At the r2SCAN+rVV10 level, LaLi2PaTe4 (P2/m) shows a distance to the convex hull of 51 meV per atom, a cohesive energy of 4.33 eV/atom, a D(EF) of 0.31 per eV per atom, a γ_band of 5.76 mJ/(mol K²), a mass per unit volume of 6.16 g cm⁻³ and an energy of formation including the spin-orbit interaction of -1.280 eV/atom.
According to PBEsol+DMFT, CuPdTi4 (P4/mmm) has an electronic specific heat coefficient of 6.966 mJ/(mol K²).
At the r2SCAN+U level, FeRh2IrO8 (Cmmm) shows a distance to the convex hull of 23 meV per atom, a D(EF) of 0.41 per eV per atom, a γ_band of 11.5 mJ/(mol K²), a mass per unit volume of 7.70 g cm⁻³ and an energy of formation including the spin-orbit interaction of -1.152 eV/atom.
According to r²SCAN, AlGa2La (Ama2) has a distance to the convex hull of 68 meV per atom, a cohesive energy of 3.90 eV/atom, a D(EF) of 0.31 per eV per atom, a γ_band of 2.92 mJ/(mol K²) and a mass per unit volume of 5.80 g cm⁻³.
At the r²SCAN level, Ca2Zn3Ga4Al (P-4m2) shows a distance to the convex hull of 8 meV per atom, a cohesive energy of 2.77 eV/atom, a D(EF) of 0.29 per eV per atom, a γ_band of 6.8 mJ/(mol K²) and a mass per unit volume of 5.13 g cm⁻³.
At the r²SCAN level, Mg7Zr (I4/mmm) shows a distance to the convex hull of 17 meV per atom, a cohesive energy of 2.20 eV/atom, a D(EF) of 0.45 per eV per atom, a γ_band of 8.48 mJ/(mol K²) and a mass per unit volume of 2.43 g cm⁻³.
According to r²SCAN, LaPtAuAl2 (P4/nmm) has a distance to the convex hull of 0.0 meV per atom, a cohesive energy of 5.06 eV/atom, a D(EF) of 0.60 per eV per atom, a γ_band of 7.05 mJ/(mol K²), a mass per unit volume of 9.62 g cm⁻³ and an energy of formation including the spin-orbit interaction of -1.029 eV/atom.
According to GGA-PBEsol, HfO4Si (I41/amd) has a lowest zone-center optical phonon frequency (negative if imaginary) of 135.6 cm-1, a direction-averaged CLTE at 300 K of 2.752 ×10⁻⁶ K⁻¹, a Grüneisen constant γ at 300 K of 0.737, a Cp(300 K) of 100.98 J/(mol K) and a standard entropy at 298.15 K of 91.20 J/(mol K). When it is measured, the linear thermal expansion coefficient is 3.6 10⁻⁶/K (298 to 1573 K, XRD).